{"formula": "tetragonal GaAl6P7", "sg": "No. 119", "xc": "PET-OMat-S (machine-learned potential)", "remark": "without LO-TO splitting", "ω_max(Γ) [1/cm]": 477}
{"formula": "orthorhombic TaCoNiCu", "sg": "No. 47", "xc": "PBEsol", "remark": "without LO-TO splitting", "ω_max(Γ) [1/cm]": 249}
{"formula": "tetragonal RuGa3", "sg": "No. 136", "xc": "PBEsol", "remark": "without LO-TO splitting", "ω_max(Γ) [1/cm]": 316}
{"formula": "Zr3HfSb2As2", "sg": "P-6m2", "xc": "SevenNet-0 (machine-learned potential)", "remark": "without LO-TO splitting", "ω_max(Γ) [1/cm]": 191}
{"formula": "orthorhombic Sr2CrO4Cl", "sg": "No. 57", "xc": "r2SCAN+U", "remark": "without LO-TO splitting", "ω_max(Γ) [1/cm]": 876}
{"formula": "rhombohedral ordered In0.6Al0.4P0.4As0.6", "sg": "No. 160", "case": "under biaxial strain of +1% in the (0001) plane", "xc": "PBEsol", "remark": "without LO-TO splitting", "ω_max(Γ) [1/cm]": 424}
{"formula": "orthorhombic YLu3Zr2P6", "sg": "No. 38", "case": "under biaxial strain of -0.75% in the (010) plane", "xc": "PBEsol", "remark": "without LO-TO splitting", "ω_max(Γ) [1/cm]": 364}
{"formula": "monoclinic Au2HgSiSSe3", "sg": "No. 8", "xc": "BEEF-vdW", "remark": "without LO-TO splitting", "ω_max(Γ) [1/cm]": 472}
{"formula": "tetragonal Ag2CuAsSe4", "sg": "No. 82", "xc": "r2SCAN", "remark": "without LO-TO splitting", "ω_max(Γ) [1/cm]": 243}
{"formula": "monoclinic Na2CaHfTe4", "sg": "No. 10", "xc": "HSE06", "remark": "without LO-TO splitting", "ω_max(Γ) [1/cm]": 209}
{"formula": "monoclinic ordered LuAl0.5In0.5O3", "sg": "No. 14", "xc": "r2SCAN", "remark": "without LO-TO splitting", "ω_max(Γ) [1/cm]": 671}
{"formula": "YSc4Mn5", "sg": "P4/mmm", "xc": "PET-OMat-S (machine-learned potential)", "remark": "without LO-TO splitting", "ω_max(Γ) [1/cm]": 198}
{"formula": "RbZn(HSeO3)2Cl", "sg": "P2/c", "xc": "r2SCAN", "remark": "without LO-TO splitting", "ω_max(Γ) [1/cm]": 3101}
{"formula": "orthorhombic Si2C5", "sg": "No. 33", "xc": "r2SCAN", "remark": "without LO-TO splitting", "ω_max(Γ) [1/cm]": 1838}
{"formula": "orthorhombic cobalt phosphosulfide (CoPS)", "sg": "No. 31", "case": "+2% [100] uniaxial strain", "xc": "HSE06", "remark": "without LO-TO splitting", "ω_max(Γ) [1/cm]": 503}
{"formula": "monoclinic Ag2CuAu9", "sg": "No. 12", "xc": "PBEsol", "remark": "without LO-TO splitting", "ω_max(Γ) [1/cm]": 166}
{"formula": "tetragonal Mn2FeSn", "sg": "No. 123", "xc": "PBEsol", "remark": "without LO-TO splitting", "ω_max(Γ) [1/cm]": 291}
{"formula": "delafossite palladium cobaltate", "xc": "r2SCAN+U", "remark": "without LO-TO splitting", "ω_max(Γ) [1/cm]": 733, "experiment": "highest zone-centre phonon = 730 cm⁻¹ (delafossite, single crystal)"}
{"formula": "cubic LiAgIn2", "sg": "No. 225", "xc": "MACE-MPA-0 (machine-learned potential)", "remark": "without LO-TO splitting", "ω_max(Γ) [1/cm]": 242}
{"formula": "orthorhombic Ba2ZnSnS5", "sg": "No. 36", "xc": "r2SCAN+rVV10", "remark": "without LO-TO splitting", "ω_max(Γ) [1/cm]": 345}
{"formula": "monoclinic ScSeF", "sg": "No. 12", "xc": "r2SCAN+D3(BJ)", "remark": "without LO-TO splitting", "ω_max(Γ) [1/cm]": 391}
{"formula": "VIrCo", "sg": "P63/mmc", "case": "+1.5% biaxial strain in the (0001) plane", "xc": "r2SCAN", "remark": "without LO-TO splitting", "ω_max(Γ) [1/cm]": 277}
{"formula": "cubic LiHfRhPb", "sg": "No. 216", "xc": "PBEsol", "remark": "without LO-TO splitting", "ω_max(Γ) [1/cm]": 371}
{"formula": "cubic MgAgNiAl", "sg": "No. 216", "xc": "PET-OMat-S (machine-learned potential)", "remark": "without LO-TO splitting", "ω_max(Γ) [1/cm]": 284}